crystal	symmetry	functional	ΔH_f [eV per atom]	experiment
D019 Fe₃Ge	P6₃/mmc, hexagonal	DFT (LDA)	-0.14	-
La₂Pd₂Sn	C2/c, monoclinic	DFT-r2SCAN	-0.95	-
Al₅Co₂Ru₃	R3̄m, rhombohedral	LAK	-0.64	-
C₃Ti₂W₂	Imm2, orthorhombic	r2SCAN+D3(BJ)-ATM+SOC	-0.53	-
Mg3Al14O24	Cm	DFT-r2SCAN	-3.26	-
CuY	Cmcm, orthorhombic	optB88-vdW	-0.32	CuY (Pm-3m): formation enthalpy = -39 kJ/mol, or -0.2 eV/atom
CaPt₂Zr	P4/mmm, tetragonal	optB88-vdW	-1.06	-
alpha-O₅V₂	Pmmn, orthorhombic	r2SCAN+rVV10	-2.49	formation enthalpy = -1551 kJ/mol (powder, 298 K, standard enthalpy quoted from the CRC Handbook)